Simulation summary

Calculations on gupeiite (Fe3Si) with optB86b-vdW yield a spin moment of Fe of 2.52 μB. Experimentally, it has an ordered moment of 2.15 μB (Cu2MnAl type, for Fe, Fe II site).

With r2SCANh, we obtain for RbFeMo2O8 (P-3m1) a spin moment of Fe of 4.04 μB. In the lab, RbFeMo2O8 (P-3) shows an ordered moment of 3.9 μB (for Fe, 2 K, neutron diffraction).

With PBE0, we obtain for orthorhombic CuFe2S3 a spin moment of Fe of 3.56 μB. Measurements on it find an ordered moment of 3.2 μB (for Fe, roughly).

Calculations on orthorhombic NdFeO3 with r2SCAN+rVV10 (remark: 4f moments left out) yield a spin moment of Fe of 3.79 μB. In the lab, it shows an ordered moment of 4.57 μB (for Fe, 43 K, neutron powder diffraction).